Calculated properties

intermetallic VFeCoAg [Pmmm, no. 47] by SevenNet-l3i5 (machine-learned potential) → volume per atom 13 Å^3/atom
intermetallic Ba$_7$SrPt$_3$ [Cm, no. 8] by r²SCAN+rVV10 → volume per atom 48 Å^3/atom
Cs$_3$HO$_4$S [P$\bar{4}$3m, no. 215] by HSE06 hybrid DFT → volume per atom 24 Å^3/atom
cubic BaZrO3 [Pm-3m] by r2SCAN meta-GGA → volume per atom 15 Å^3/atom [experimental value: volume = 14.73 Å³/atom (diffraction)]
IPZn$_2$ [I$\bar{4}$2d, no. 122] by r2SCAN meta-GGA → volume per atom 26 Å^3/atom
Pt$_2$SSe$_5$Zr [P3m1, no. 156], ε_[0001] = +1.5%, uniaxial by rVV10 → volume per atom 23 Å^3/atom
B$_2$Na$_2$Se$_7$ [C2/c, no. 15] by r2SCAN meta-GGA → volume per atom 24 Å^3/atom [experimental value: volume = 23.54 Å³/atom (diffraction)]
intermetallic ZrZnAl [P$\bar{6}$m2, no. 187] by r2SCAN meta-GGA → volume per atom 17 Å^3/atom
tricopper germanide [P6$_3$/mmc, no. 194] by r2SCAN meta-GGA → volume per atom 12 Å^3/atom
titanium niobium vanadium silicide (Ti$_2$NbVSi$_4$) [Pmmm, no. 47], (010) in-plane biaxial strain of -3% by DFT (PBEsol) → volume per atom 14 Å^3/atom
SSb$_2$ [P$\bar{3}$m1, no. 164] by r²SCAN+D4 → volume per atom 28 Å^3/atom
chromium iridium tungsten oxide (CrIrWO$_6$) [P4$_2$nm, no. 102] by r²SCAN+U → volume per atom 11 Å^3/atom
Br$_2$CrO$_2$V [Pmm2, no. 25] by r²SCAN+U+rVV10 → volume per atom 18 Å^3/atom
Al$_3$La$_2$RhSi$_2$Y [Amm2, no. 38] by r2SCAN meta-GGA → volume per atom 21 Å^3/atom
NiAs-type PtSn [P6$_3$/mmc, no. 194] by rVV10 → volume per atom 22 Å^3/atom [experimental value: volume = 19.81 Å³/atom (diffraction)]
ordered YTe$_{0.5}$Se$_{0.5}$ [R3m, no. 160] by r²SCAN+rVV10 → volume per atom 26 Å^3/atom
Sr5Cr3F19 [P1] by r²SCAN+U → volume per atom 14 Å^3/atom
FMnO [Pm, no. 6] by r²SCAN+U → volume per atom 11 Å^3/atom
intermetallic La$_3$Ag$_3$In [P$\bar{1}$, no. 2] by SevenNet-0 (machine-learned potential) → volume per atom 28 Å^3/atom
1T-platinum ditelluride by rev-vdW-DF2 → volume per atom 25 Å^3/atom [experimental value: volume = 24.43 Å³/atom (diffraction)]
yttrium copper silicide (Y$_2$CuSi$_3$) [Fmmm, no. 69] by r2SCAN meta-GGA → volume per atom 19 Å^3/atom
intermetallic CoPt [P$\bar{3}$m1, no. 164], (0001) in-plane biaxial strain of -0.5% by SevenNet-l3i5 (machine-learned potential) (remark: doubtful: it relaxed to a cell whose proportions differ from the given one's by over 8%) → volume per atom 14 Å^3/atom [experimental value: unstrained CoPt (P4/mmm): volume = 13.34 Å³/atom (diffraction)]
BiSbSiZn [I2$_1$2$_1$2$_1$, no. 24] by r²SCAN0 → volume per atom 28 Å^3/atom
intermetallic Nb$_2$Mn [I4/mmm, no. 139] by DFT (PBEsol) → volume per atom 15 Å^3/atom